Calculated properties

crystal  symmetry  system  method  remark  result  experiment
MgCuZn3  Cmcm  -  r2SCAN meta-GGA  elastically unstable  elastic stiffness C44 -96.8 GPa; elastic stiffness C55 47.8 GPa; elastic stiffness C66 50.3 GPa  -
CdSc$_{4}$InO$_{8}$  F-43m, no. 216  -  r2SCAN meta-GGA  -  ΔH$_{f}$ -3.05 eV per atom  -
InB$_{4}$N$_{2}$As$_{3}$  R3m, no. 160  -  SevenNet-0 (machine-learned potential)  -  ΔH$_{f}$ 0.15 eV per atom  -
GeS2  P42/nmc  -  r2SCAN+D3(BJ)  -  cell volume per atom 22.2 Å3/atom  GeS2 (I-42d): volume 22.88 Å³/atom (diffraction)
NiAuSn  Pnma, no. 62  -  r2SCAN meta-GGA  -  electric field gradient V$_{zz}$ at Ni 1.34 ×10²¹ V/m²; Ni-site field-gradient asymmetry parameter 0.16; modulus of the nickel nuclear quadrupole coupling e²Qq/h 5.24 MHz; position of the highest-frequency peak in the nickel NQR spectrum 2.63 MHz; electric field gradient V$_{zz}$ at Sn -18.9 ×10²¹ V/m²; Sn-site field-gradient asymmetry parameter 0.91  -
MgGaF$_{5}$  Immm, no. 71  -  r2SCAN meta-GGA  -  mean atoms-in-molecules (AIM) charge on Mg 1.82 e; mean atoms-in-molecules (AIM) charge on Ga 2.25 e; mean atoms-in-molecules (AIM) charge on F -0.81 e  -
Bi$_{14}$Mo$_{5}$O$_{36}$(100) slab  C2, no. 5  O-terminated, with Bi, O and MoO$_{2}$ beneath and, on the other side, O-terminated, with Bi beneath  r2SCAN meta-GGA  -  surface energy averaged over both terminations 0.40 J m-2; mean direction-averaged surface stress (tensile positive) -0.6 N/m  -
Fe2OF3  Cmcm  -  r2SCAN+U  -  net magnetization 0.17 μ_B/atom  -